Computed values

With DFT-PBEsol, we obtain for OsRhAs2 (Pmn2_1, #31) a volume per atom of 15.3 Å3/atom.
With PW91, we obtain for KAlGe (P4/nmm, #129) a volume per atom of 26.3 Å3/atom.
Calculations on PbAu2S2 (I4_1/amd, #141) with optB86b-vdW yield a volume per atom of 23.7 Å3/atom.
With DFT-r2SCAN, we obtain for D022-TiGa3 (I4/mmm) a volume per atom of 15.4 Å3/atom. Experiment gives it a volume of 15.67 Å³/atom (diffraction).
Calculations on CrB-type NbB with RPBE yield a volume per atom of 11.6 Å3/atom. In experiments on it, the volume is 11.39 Å³/atom (diffraction).
With PET-MAD-S 1.6 (machine-learned potential), we obtain for TaHf2NbSi4 (Pmmm, #47) a volume per atom of 16.6 Å3/atom.
Calculations on CaBiF7 (P21) with DFT-r2SCAN yield a volume per atom of 15.8 Å3/atom.
With DFT-r2SCAN, we obtain for Mo3BeC4 (R-3m) a volume per atom of 9.6 Å3/atom.
Calculations on LaMnNiSi2 (I-4m2) with DFT-r2SCAN yield a volume per atom of 17.3 Å3/atom.
Calculations on SrCaSi2N4 (I-4, #82) with DFT-r2SCAN yield a volume per atom of 12.6 Å3/atom.
With DFT-r2SCAN, we obtain for LuCr2Al4 (I4/mmm, #139) a volume per atom of 16.5 Å3/atom.
With DFT (LDA), we obtain for ZnO (+3.6% biaxial strain parallel to (0001)) a volume per atom of 11.8 Å3/atom. In the lab, unstrained ZnO (P63mc) shows a volume of 11.90 Å³/atom (298 K, diffraction).
With DFT-r2SCAN, we obtain for CaPdSn (Pnma, #62) a volume per atom of 22.7 Å3/atom.
Calculations on Cd2SeTe (R3m, #160) with DFT-PBEsol yield a volume per atom of 31.2 Å3/atom.
With DFT-r2SCAN, we obtain for Cs2NaAuO2 (Ibam, #72) a volume per atom of 23.5 Å3/atom.
Calculations on CaAlN (P4/nmm, #129) with DFT-r2SCAN yield a volume per atom of 16.0 Å3/atom.
Calculations on Ag2HgGeSe4 (Pmn2_1, #31) with r²SCAN+D4 yield a volume per atom of 26.2 Å3/atom.
With DFT-PBE, we obtain for rock-salt HfC (Fm-3m, #225) (+1% biaxial strain parallel to (110)) a volume per atom of 12.7 Å3/atom.
With PET-OMAD-S (machine-learned potential), we obtain for Zn4Te3O (P-43m, #215) a volume per atom of 23.0 Å3/atom.
With DFT-PBEsol, we obtain for YScIn2N4 (R-3m, #166) a volume per atom of 12.6 Å3/atom.
Calculations on CuAlO2 (R-3m) with DFT-PBEsol yield a volume per atom of 9.2 Å3/atom. In the lab, CuAlO2 (R-3m) shows a volume of 10.04 Å³/atom (diffraction).
Calculations on Li3Sb (Fm-3m) (-0.8% uniaxial strain along [110]) with DFT-PBEsol yield a volume per atom of 17.0 Å3/atom. When unstrained Li3Sb (Fm-3m) is measured, the volume is 17.75 Å³/atom (diffraction).
Calculations on RbTaOCl4 (P4, #75) with r²SCAN+rVV10 yield a volume per atom of 26.2 Å3/atom.
Calculations on WC-type MoP (+1.5% biaxial strain parallel to (10-10)) with DFT-r2SCAN yield a volume per atom of 14.7 Å3/atom. When unstrained MoP (P-6m2) is measured, the volume is 14.35 Å³/atom (diffraction).